DFT results

Task: estimate the a learned potential, quasi-harmonic to first order, at constant pressure, on a structure that the potential relaxed and DFT didn't result for La4Sn3 [I-43d].
Answer: molar heat capacity C_p at 300 K using a machine-learning force field 172.9 J/(mol K)

Q: What does a learned potential, quasi-harmonic to first order, at constant pressure, on a structure that the potential relaxed and DFT didn't give for Cs2RbAlF6 [Fm-3m]?
A: The molar heat capacity C_p at 300 K using a machine-learning force field is 224 J/(mol K).

Q: What does a learned potential, quasi-harmonic to first order, at constant pressure, on a structure that the potential relaxed and DFT didn't give for orthorhombic TaRhGe [Pnma]?
A: The molar heat capacity C_p at 300 K using a machine-learning force field is 70.8 J/(mol K).

Task: estimate the a learned potential, quasi-harmonic to first order, at constant pressure, on a structure that the potential relaxed and DFT didn't result for hexagonal Sr₃Mg₃CuCd₂ [P6̄2m].
Answer: molar heat capacity C_p at 300 K using a machine-learning force field 225.9 J/(mol K)

Task: estimate the a learned potential, quasi-harmonic to first order, at constant pressure, on a structure that the potential relaxed and DFT didn't result for LuZn12 [I4/mmm].
Answer: molar heat capacity C_p at 300 K using a machine-learning force field 325 J/(mol K)

Task: estimate the a learned potential, quasi-harmonic to first order, at constant pressure, on a structure that the potential relaxed and DFT didn't result for tetragonal TiZn₁₂ [I4/mmm].
Answer: molar heat capacity C_p at 300 K using a machine-learning force field 324 J/(mol K)

Q: What does a learned potential, quasi-harmonic to first order, at constant pressure, on a structure that the potential relaxed and DFT didn't give for orthorhombic MgTcB₄ [Pbam]?
A: The molar heat capacity C_p at 300 K using a machine-learning force field is 97.2 J/(mol K).

Q: What does PET-OMat, quasi-harmonic to first order, at constant pressure (on a structure that the potential relaxed and DFT didn't) give for Mg4NiO5 [R-3m]?
A: The molar heat capacity C_p at 300 K using a machine-learning force field is 197 J/(mol K).

Task: estimate the a learned potential, quasi-harmonic to first order, at constant pressure, on a structure that the potential relaxed and DFT didn't result for TaPO2N2 [I41md].
Answer: molar heat capacity C_p at 300 K using a machine-learning force field 93.6 J/(mol K)

Task: estimate the PET-OMAD, quasi-harmonic to first order, at constant pressure (on a structure that the potential relaxed and DFT didn't) result for orthorhombic Na₂AuSb [Cmcm].
Answer: molar heat capacity C_p at 300 K using a machine-learning force field 100.4 J/(mol K)

Task: estimate the a learned potential, quasi-harmonic to first order, at constant pressure, on a structure that the potential relaxed and DFT didn't result for tetragonal Ir₅Zn₂GaB₂ [P4/mbm].
Answer: molar heat capacity C_p at 300 K using a machine-learning force field 225 J/(mol K)

Task: estimate the a learned potential, quasi-harmonic to first order, at constant pressure, on a structure that the potential relaxed and DFT didn't result for tetragonal La₂SmV₃O₁₂ [I4₁/amd].
Answer: molar heat capacity C_p at 300 K using a machine-learning force field 338 J/(mol K)

Task: estimate the PET-OMAD, quasi-harmonic to first order, at constant pressure (on a structure that the potential relaxed and DFT didn't) result for orthorhombic ZnPdPt₂O₆ [Cmmm].
Answer: molar heat capacity C_p at 300 K using a machine-learning force field 186 J/(mol K)

Q: What does a learned potential, quasi-harmonic to first order, at constant pressure, on a structure that the potential relaxed and DFT didn't give for orthorhombic SmSnGe [Cmcm]?
A: The molar heat capacity C_p at 300 K using a machine-learning force field is 74.1 J/(mol K).

Q: What does a learned potential, quasi-harmonic to first order, at constant pressure, on a structure that the potential relaxed and DFT didn't give for tetragonal Ho₂InGe₂ [P4/mbm]?
A: The molar heat capacity C_p at 300 K using a machine-learning force field is 124.0 J/(mol K).

Q: What does PET-OMAD, quasi-harmonic to first order, at constant pressure (on a structure that the potential relaxed and DFT didn't) give for LiInS2 [Pmc21]?
A: The molar heat capacity C_p at 300 K using a machine-learning force field is 89.2 J/(mol K).
In experiments on LiInS2 (orthorhombic wurtzite-type (beta-NaFeO2 type), Pna21), the heat capacity is 92.92 J/(mol K) (300 K, calorimetry with Al2O3 reference).

Q: What does a learned potential, quasi-harmonic to first order, at constant pressure, on a structure that the potential relaxed and DFT didn't give for Gd2Ni3B6 [Cmmm]?
A: The molar heat capacity C_p at 300 K using a machine-learning force field is 206 J/(mol K).

Task: estimate the a learned potential, quasi-harmonic to first order, at constant pressure, on a structure that the potential relaxed and DFT didn't result for orthorhombic YNiSi [Pnma].
Answer: molar heat capacity C_p at 300 K using a machine-learning force field 70.2 J/(mol K)

Q: What does PET-OMat, quasi-harmonic to first order, at constant pressure (on a structure that the potential relaxed and DFT didn't) give for monoclinic Co₂CrO₆ [C2/m]?
A: The molar heat capacity C_p at 300 K using a machine-learning force field is 162.9 J/(mol K).

Q: What does a learned potential, quasi-harmonic to first order, at constant pressure, on a structure that the potential relaxed and DFT didn't give for trigonal Li₂MnZr₂Br₁₂ [P3̄1m]?
A: The molar heat capacity C_p at 300 K using a machine-learning force field is 425 J/(mol K).

Q: What does a learned potential, quasi-harmonic to first order, at constant pressure, on a structure that the potential relaxed and DFT didn't give for BaAu4Sn12 [Im-3]?
A: The molar heat capacity C_p at 300 K using a machine-learning force field is 420 J/(mol K).

Q: What does PET-OMAD, quasi-harmonic to first order, at constant pressure (on a structure that the potential relaxed and DFT didn't) give for hexagonal TcSb [P6₃/mmc]?
A: The molar heat capacity C_p at 300 K using a machine-learning force field is 47.8 J/(mol K).

Q: What does PET-OMAD, quasi-harmonic to first order, at constant pressure (on a structure that the potential relaxed and DFT didn't) give for tetragonal CsSrOs₄P₄ [P4/mmm]?
A: The molar heat capacity C_p at 300 K using a machine-learning force field is 229 J/(mol K).

Q: What does a learned potential, quasi-harmonic to first order, at constant pressure, on a structure that the potential relaxed and DFT didn't give for monoclinic Na₂Sr₂SnO₅ [C2]?
A: The molar heat capacity C_p at 300 K using a machine-learning force field is 213 J/(mol K).